compound & symmetry & system & experiment & functional & remark & result \\
\hline
rhombohedral Y$_2$C(0001) grown on tetragonal CuGaTe$_2$(103) & - & - & - & r2SCAN+rVV10 & - & minimum interfacial distance 2.83 Å; interfacial dipole shift -0.60 eV \\
C$_4$H$_3$N$_3$ & Pc & - & volume 10.74 Å³/atom (158 K, diffraction) & r2SCAN+rVV10 & - & average volume per atom 10.2 Å³ per atom \\
LiTcF6 & Fm-3m & neutral Li vacancy, 32-atom cell, from the pure elements & - & r2SCAN+rVV10 & - & E$_{form}$ 4.66 eV \\
Ba$_3$Mn$_2$O$_9$Ru & R3m & 99Ru Mössbauer spectroscopy & - & r2SCAN meta-GGA & - & isomeric shift of ruthenium referred to Ru metal -0.26 mm/s; ruthenium nuclear quadrupole coupling e²Qq 1.33 mm/s; ruthenium electric field gradient (V$_{zz}$) 17.1 ×10²¹ V/m²; η of the EFG at Ru 0.28 \\
Sc2Se3 & P-3m1 & - & - & r2SCAN+rVV10 & - & electron eff. mass (ab plane) 0.58 m_e; m$_e$* along c 0.72 m_e \\
SrTe$_2$Tl$_2$ & R$\bar{3}$m & - & - & r2SCAN+rVV10 shifted to the HSE06 gap & - & calculated excess of the optical onset over the energy gap 0.90 eV; direct absorption onset at α = 10 μm⁻¹ 2.68 eV; direct optical absorption coefficient α at λ = 589 nm 0.15 per μm; limiting efficiency of a 0.5-micrometre-thick solar cell based on the direct absorption spectrum 9.8 % \\
Sr3P4 & Fdd2 & (010) surface, ending in SrP over SrP2, from the bulk band edges & - & r2SCAN+rVV10 & - & surface electron affinity (EA) 2.44 eV \\
FOSm & R$\bar{3}$m & C incorporated on the O sublattice & - & HSE06 hybrid DFT & further charges may be stable; 4f levels left out & (2-/-) defect level above the top of the valence band 4.01 eV; (2-/-) defect level below the bottom of the conduction band 2.23 eV \\
BaInPdZn & R3m & with the lattice vectors of BaAuZnIn & - & r2SCAN meta-GGA & - & average distance from each atom to its closest neighbor 2.913 Å; ⟨d⟩ from the Pd site to its 6 NNs 2.750 Å \\
B$_3$Li$_5$Na$_4$O$_9$ & C2/c & - & - & r2SCAN meta-GGA & - & modulus of rigidity 30 GPa; elastic modulus 78 GPa \\
melt-quenched amorphous 64.8HfO$_2$-13.6Al$_2$O$_3$-21.6MgO (mol%) & - & - & - & r2SCAN+rVV10 & a learned potential made the glass; this method failed its lab check; its conductivities tend to be low & κ$_{AF}$ at 600 K 1.04 W/m-K \\
Cr$_3$Mg$_2$S$_8$Sc & R$\bar{3}$m & - & - & r2SCAN meta-GGA & - & average self-force constant of Mg 111 N/m; average self-force constant of Sc 149 N/m; average self-force constant of Cr 180 N/m; average self-force constant of S 141 N/m \\
InPtU & P$\bar{6}$2m & (10$\bar{1}$0) biaxial strain, ε = +4.5% & - & SevenNet-l3i5 (machine-learned potential) & - & E$_{strained}$ − E$_{unstrained}$ 27.97 meV/atom; mean biaxial stress (tension positive) 4.315 GPa \\
a-In$_{0.2}$As$_{0.08}$Te$_{0.72}$ & - & - & - & r2SCAN+rVV10 & a learned potential made the glass & density ρ 5.722 g/cm^3; Young's modulus E 22.571 GPa; mean coordination number (MCN) 2.890; average bond length 2.830 Å; energy of formation -0.100 eV atom⁻¹ \\
LuN & Fm-3m & - & smallest direct gap 1.6 eV (optical interband edge) & r2SCAN meta-GGA & - & calculated E$_g$^dir 0.89 eV \\
Ni$_2$O$_5$Zn & C2/m & - & - & HSE06 hybrid DFT & - & calculated VBM–CBM gap 0.00 eV \\
CaZnOSe & P63mc & - & - & r2SCAN meta-GGA & - & m$_e$* 0.24 m_e \\
AlGaSe$_5$Sr$_2$ & Cmc2$_1$ & - & - & r2SCAN+rVV10 & - & phonon cutoff frequency 356 1/cm; highest longitudinal-optic mode frequency at the Brillouin zone centre 355 1/cm; average phonon frequency ⟨ω⟩ 148 1/cm; θ$_D$ (from mean phonon frequency) 284 K; largest phonon band gap 7 1/cm; vibrational zero-point energy 27.5 meV/atom \\
F$_5$InMn & Immm & - & - & r2SCAN+U & - & manganese electric field gradient (V$_{zz}$) -10.2 ×10²¹ V/m²; η of the EFG at Mn 0.67; magnitude of the Mn quadrupole coupling constant 81.1 MHz; highest Mn NQR frequency 22.7 MHz; indium electric field gradient (V$_{zz}$) 1.88 ×10²¹ V/m²; η of the EFG at In 0.80 \\
Ag$_8$Ga$_3$In$_2$ & P2/m & - & - & r2SCAN meta-GGA & - & minimum Ag–Ga interatomic distance 2.67 Å; nearest-neighbour spacing d(Ag–Ag) 2.83 Å; minimum Ag–In interatomic distance 2.84 Å \\
BGaMnO$_5$ & P2$_1$/c & - & - & r2SCAN+U & - & average volume per atom 8.8 Å³ per atom \\
Au$_4$BiInSb$_2$ & I4/mmm & - & - & r2SCAN meta-GGA & - & Au 5d projected DOS at the Fermi level (states/eV per Au atom) 0.12; In 5s projected DOS at the Fermi level (states/eV per In atom) 0.15; In 5p projected DOS at the Fermi level (states/eV per In atom) 0.35; Bi 6s projected DOS at the Fermi level (states/eV per Bi atom) 0.035; Bi 6p projected DOS at the Fermi level (states/eV per Bi atom) 0.70; Sb 5s projected DOS at the Fermi level (states/eV per Sb atom) 0.043 \\
defect chalcopyrite Ga$_2$HgS$_4$ & I$\bar{4}$ & - & band gap 2.84 eV & PBE0@PBE & - & calculated VBM–CBM gap 3.29 eV \\
ordered RuTa$_{0.5}$Nb$_{0.5}$N$_2$ & P3m1 & with the lattice vectors of Ti$_2$TaNbN$_4$ & - & HSE06 hybrid DFT & - & calculated VBM–CBM gap 0.00 eV \\
CuDyS$_2$ & Pnma & temp. 300 K & - & r2SCAN meta-GGA & - & a-axis phonon thermal conductivity κ$_{ph}$ 2.0 W/m-K; b-axis lattice thermal conductivity 2.5 W/m-K; phonon thermal conductivity parallel to c 1.8 W/m-K \\
corundum-type Mg$_4$O$_9$Ta$_2$ & P$\bar{3}$c1 & - & a = 5.165, c = 14.046 Å (diffraction) & DFT (PBE) & - & length of lattice vector a 5.210 Å; unit cell dimension c 14.182 Å \\
P63/mmc Mg(10-10) on Cmc21 MoP2(010) & - & - & - & r2SCAN+rVV10 & - & W$_{sep}$ 2.05 J m-2; minimum interfacial distance 2.67 Å; CPD -1.28 eV \\
K$_2$S$_2$SeTi & Cmcm & - & - & r2SCAN+rVV10 shifted to the HSE06 gap & - & long-wavelength refractive index 2.33; high-frequency dielectric constant 5.44; real part of the complex refractive index at 589 nm 2.88; Δn(λ → ∞) 0.324; optical birefringence at 589 nm 1.215; direct absorption onset at α = 1 μm⁻¹ 1.90 eV \\
HfIrNiSc & F$\bar{4}$3m & - & - & r2SCAN meta-GGA & metallic, and in good metals electrons carry most of the heat & ratio of bulk modulus to shear modulus 3.11; longitudinal sound velocity v$_L$ 4.43 km s⁻¹; transverse acoustic velocity 2.10 km s⁻¹; average elastic wave velocity v$_m$ 2.36 km s⁻¹; Debye temperature (Θ$_D$) 277 K; glass limit of κ$_{lat}$ 0.74 W/m-K \\
C$_8$H$_{17}$N$_5$O$_2$ & P$\bar{1}$ & - & - & r2SCAN+rVV10 & - & average volume per atom 8.1 Å³ per atom \\
NiSe$_2$Zr$_6$ & P$\bar{6}$2m & - & - & r2SCAN meta-GGA & - & DOS at the Fermi level 0.49 per eV per atom \\
CaMoO3(SeO3) & P-1 & - & - & r2SCAN meta-GGA & - & ΔE$_f$ -2.09 eV atom⁻¹ \\